SrZnO2 (space group R-3m); PBEsol; formation enthalpy -1.96 eV/atom
Mg2SeS (space group R-3m), interstitial H; r2SCAN with HSE06 band edges (remark: further charges may be stable); (+/−) CTL above the VBM 2.15 eV; (+/−) CTL below the CBM 0.75 eV
titanium pyroarsenate (space group No. 15), Mo(As) center; r2SCAN with HSE06 band edges (remark: further charges may be stable); (2−/3−) CTL above the VBM 4.13 eV
SrYAgS₂Se (space group No. 63); r2SCAN; formation enthalpy -1.82 eV/atom
BaFe₂(PO₄)₂ (space group No. 1); HSE06; highest Fe on-site moment magnitude within atom-centered spheres 3.48 Bohr magnetons [measured: BaFe2(PO4)2 (R-3): ordered moment = 5 μB (for Fe, powder neutron diffraction)]
BeAs2 (space group C2/c); r2SCAN; average volume per atom 18.9 A^3/atom
Ta₃MoS₆ (space group No. 182); r2SCAN; modulus of rigidity 84.0 GPa; Young's modulus of elasticity 203 GPa; lateral contraction ratio ν 0.21; ρ_calc 7.79 g/cm3; bulk modulus 117 GPa; AU 0.02
SrTeO4 (space group Pbcn), interstitial H, in the growth that favours it most; r2SCAN with HSE06 band edges; E_f(q = +1, EF = E_VBM) -2.10 eV; E_f(q = 0, EF = E_VBM) 1.40 eV; E_f(q = -1, EF = E_VBM) 4.35 eV
BaAcSbTe (space group No. 160); r2SCAN+rVV10; Ba 5p orbital occupancy per atom 6.0; occupied Ba 5p band center relative to the valence band maximum -13.12 eV; Ac 6d orbital occupancy per atom 1.9; Ac 5f orbital occupancy per atom 0.4; occupied Ac 5f band center relative to the valence band maximum -2.04 eV; Sb 5s orbital occupancy per atom 1.6
Cs₂Rh₂NpS₆ (space group No. 12); r2SCAN+rVV10; average volume per atom 25.1 A^3/atom
C₉H₁₂ClN₃O₃Zn (space group No. 2); r2SCAN+rVV10; electric field gradient (EFG) Vzz at zinc nuclei -2.89 ×10²¹ V/m²; ηQ(Zn) 0.82; magnitude of CQ(Zn) 8.52 MHz; position of the highest-frequency peak in the zinc NQR spectrum 2.32 MHz; electric field gradient (EFG) Vzz at chlorine nuclei 9.04 ×10²¹ V/m²; ηQ(Cl) 0.41
CaRu2As2 (space group I4/mmm); r2SCAN; energy below which phonons contribute half of the electrical resistivity at 77 K 11 meV
Rb₄NaLiB₂P₄ (space group No. 8), on the lattice of K4NaLiB2P4; r2SCAN; threshold energy for strong absorption (10 per micrometer) 2.573 eV; reflectivity R(λ = 589 nm) 21.14 %; index of refraction n for 589 nm light 2.702; Im(ñ) at 589 nm 0.000; index of refraction n for 193 nm light 1.673; Im(ñ) at 193 nm 1.093
Sr₂Ir₂Ge (space group No. 15); G₀W₀@r2SCAN; G0W0 quasiparticle lifetime of electrons 2 eV above the Fermi level 6.5 fs; inelastic mean free path of electrons at 2 eV from one-shot GW 1.6 nm; inelastic mean free path of electrons at 5 eV from one-shot GW 0.7 nm; τh at 2 eV (G₀W₀) 6.1 fs; inelastic mean free path (IMFP) of 2 eV holes from G₀W₀ 0.9 nm
LuYO3 (space group C2); r2SCAN; largest electro-optic tensor element rij 0.23 pm/V; largest product of the cubed refractive index and the Pockels coefficient 1.74 pm/V; largest electro-optic n³r normalised to the permittivity along the field 0.14 pm/V
In₈Sb₇As (space group No. 216); Boltzmann equation in r2SCAN (remark: without scattering by electrons; metallic, and in good metals electrons carry most of the heat; the lattice part leaves out scattering by electrons, so may be too high); ratio of maximum to minimum directional lattice thermal conductivity at 300 K from the Boltzmann transport equation with the r2SCAN functional 1.00; r2SCAN BTE phonon thermal conductivity κph in the direction of poorest heat conduction at 300 K 12.25 W/m·K; directionally averaged lattice thermal conductivity κL at 300 K from the r2SCAN phonon BTE 12.25 W/m·K; average lattice thermal conductivity at 300 K for a grain size of 20 nm (r2SCAN) 2.17 W/m·K
zinc-blende InAs (space group F-43m), B on As's site; r2SCAN+rVV10 with HSE06 band edges (remark: further charges may be stable); (0/−) CTL above the VBM 0.10 eV; (0/−) CTL below the CBM 0.32 eV; (−/2−) CTL above the VBM 0.30 eV; (−/2−) CTL below the CBM 0.13 eV
ZrNbB₄ (space group No. 191); r2SCAN; Im ε_inter at ħω = 3 eV 13; Im ε_inter at ħω = 5 eV 9.1
Al2SiO5 (space group Pnnm); r2SCAN; main Raman peak position 917 cm^-1; strongest Raman peak area as % of total spectral area 23; scattering efficiency of the strongest Raman line 8.0 ×10⁻⁹ per cm per sr; total Raman scattering efficiency S 34 ×10⁻⁹ per cm per sr; average electronic contribution to the dielectric constant 2.66
Sr₃CoN₃ (space group No. 176); r2SCAN; net magnetization 0.00 Bohr magnetons per atom
In₄Ga₃AlSb₈ (space group No. 115); HSE06; theoretical smallest valence-to-conduction band gap at the same k-point 0.541 eV
KNiCl3 (space group P63cm); r2SCAN+U and HSE06; maximum longitudinal piezoelectric stress coefficient 0.26 C/m²; maximum d33 over all directions 5.1 pC/N; magnitude of dh 3.8 pC/N; maximum g33 over all directions 62.5 mV m/N; maximum thickness-shear electromechanical coupling coefficient k² 0.5 %; maximum effective transverse piezoelectric stress constant of a clamped thin film 0.03 C/m²
SrPdZn₂ (space group No. 63); r2SCAN; lightness in the CIE L*a*b* color space 85; CIELAB a* (+ red, − green) -2; CIELAB b* (+ yellow, − blue) 12; CIELAB chroma C* 12
Ba2SrFe2O6 (space group I4/mmm), at 300 K; r2SCAN+U; third-order anharmonic force in classically sampled thermal configurations as a percent of the harmonic force 17; percentage of the inverse lifetime of heat-carrying phonons due to four-phonon collisions 4; percentage contribution of tunneling to thermal conductivity 6
Hf4Pd (space group I4/mmm); r2SCAN; formation enthalpy -0.27 eV/atom
dimercury dichloride (space group No. 139); r2SCAN+rVV10; splitting of the top two valence bands 0.73 eV
molybdic oxide (space group No. 173); HLE16; average high-frequency dielectric constant 5.784; orientationally averaged refractive index in the long-wavelength limit 2.405; ne − no -0.101 [measured: MoO3 (Pnma): electronic permittivity = 5 (300 K, average over directions), refractive index = 2.3]
Ca₃La₂ (space group No. 166), at 8 GPa; SOGGA; average volume per atom 29.3 A^3/atom
F-43m CdSe(110) on Fdd2 Ag2O3(010); r2SCAN+rVV10; work of separation (WoS) 2.06 J/m^2; smallest cross-interface atomic separation 1.70 Å; interface dipole -0.320 eV
Ag₄InGa (space group No. 12); r2SCAN; Ga 4s orbital occupancy per atom 1.4; centre of gravity of the occupied Ga 4s states with respect to the Fermi energy -6.37 eV; Ga 4p orbital occupancy per atom 2.5; centre of gravity of the occupied Ga 4p states with respect to the Fermi energy -3.26 eV
MnAu₈In₂ (space group No. 71); r2SCAN; Mn 3d PDOS at EF (states/eV/Mn atom) 0.27; Au 5d PDOS at EF (states/eV/Au atom) 0.098; In 5s PDOS at EF (states/eV/In atom) 0.14; In 5p PDOS at EF (states/eV/In atom) 0.42
NiCr3S6 (space group R-3), at 300 K; r2SCAN; median MFP of heat-carrying phonons 33 nm; median vg of heat-carrying phonons 3.1 km s⁻¹; median phonon scattering time for heat-carrying modes 10 ps